First-principles data

Crystal	Space group	System	Theory	Result	experiment
C2HfSi	P-4m2	(001)-plane biaxial strain: +1.5%	r²SCAN	E_strain 4.941 meV per atom; mean in-plane normal stress in the tension-positive convention 3.994 GPa	-
In	I4/mmm	-	DFT-LDA	electronic density of states near the Fermi level (within about 0.2 eV) 0.436 states/eV per atom; ⟨v_F⟩ 15.51 10⁵ m/s; free-carrier plasma energy averaged over all directions 11.02 eV; Drude plasma frequency for light polarized in the basal plane 11.21 eV; Drude plasma frequency for light polarized along c 10.63 eV; (ρλ)_avg over directions 6.747 10⁻¹⁶ Ω m²	plasma energy 10.9 eV (unrestricted Drude plus two-Lorentz fit)